Computed values

r²SCAN+D3(BJ) gives 4Hc-tantalum diselenide (applied [11-20]–[0001] shear of +6.75%) a calculated band gap of 0.00 eV. When unstrained TaSe2 (P63/mmc) is measured, the band gap is 0 eV (a metal, no gap).

SCAN gives Ti3NbC4 (Pmmm, No. 47) a calculated band gap of 0.00 eV.